DFT results

Formula	Space group	Case	Functional	Remark	Result	measured
RhPtZn	Pm, #6	-	r2SCAN	-	volume-normalized absorption cross section of a small nanosphere in water (400–700 nm) 15 μm²/μm³; volume-normalized absorption cross section of a small nanosphere in water (700–1350 nm) 3.0 μm²/μm³	-
Sb2SeTe2	C2/m, #12	two-dimensional (2D) nanosheet, 2 ML	SevenNet-l3i5+D3(BJ) (machine-learned potential)	-	energy of cleavage 0.43 J/m²	-
La7Ni5In6Ge3	P-6, #174	-	r2SCAN	-	electron occupation of the 5d subshell per lanthanum atom 2.2; centroid of the occupied La 5d PDOS (EF = 0) -2.13 eV; electron occupation of the 4f subshell per lanthanum atom 0.2; centroid of the occupied La 4f PDOS (EF = 0) -1.35 eV; electron occupation of the 3d subshell per nickel atom 8.9; centroid of the occupied Ni 3d PDOS (EF = 0) -1.71 eV	-
Pd2AuSn4	C2/m, #12	-	r2SCAN	-	Re(ε) at 633 nm -13; imaginary permittivity ε″ at 633 nm 25	-
VRh2Zn	Pmmm	-	r2SCAN	-	mean V Bader volume 9.3 Å3; mean Rh Bader volume 16.8 Å3; mean Zn Bader volume 10.8 Å3	-
Tl2PbMnBr6	R-3, #148	-	HSE06	-	maximum absolute site-projected moment within Mn spheres 4.54 μB	-
In2S3	R-3c	at 4 GPa	PET-MAD-S 1.6 (machine-learned potential)	without LO-TO splitting	maximum zone-center phonon frequency (no LO-TO splitting) 374 cm⁻¹	In2S3 (tetragonal defect spinel, I41/amd) at ambient pressure: highest zone-centre phonon 367 cm⁻¹ (Raman scattering)
Fe11Ti5O24	P1	-	r2SCAN+U	-	heat of formation -2.24 eV/atom	-
Mg2Ir2Zn	I4/mmm	-	r2SCAN	-	mean atomic volume 15.2 Å³ per atom	-
ZrSnTe	P4/nmm, #129	-	r2SCAN	-	density of states at the Fermi energy 0.22 per eV per atom	-
CsLaCuCl5	C2/c, #15	-	r2SCAN+rVV10	-	electric field gradient (EFG) Vzz at cesium nuclei 8.65 ×10²¹ V/m²; Cs-site field-gradient asymmetry parameter 0.07; magnitude of e²qQ/h at the Cs site 0.717 MHz; highest Cs NQR frequency 0.154 MHz; electric field gradient (EFG) Vzz at lanthanum nuclei -5.55 ×10²¹ V/m²; La-site field-gradient asymmetry parameter 0.50	-
Ba3Pt2ZrO9	P63/mmc, #194	absolute temperature 600 K	r2SCAN	-	heat-carrier mean free path (median) 6.9 nm; median vg of heat-carrying phonons 2.6 km/s; median lifetime of the phonons responsible for heat conduction 2.8 ps	-